1. Ca2NH [P-3m1]: HSE volume 16 Å³ per atom [measured: Ca2NH (Fd-3m): volume = 16.28 Å³/atom (293 K, diffraction)]
2. C10H10CaO8S2 [P-1]: r²SCAN+rVV10 volume 11 Å³ per atom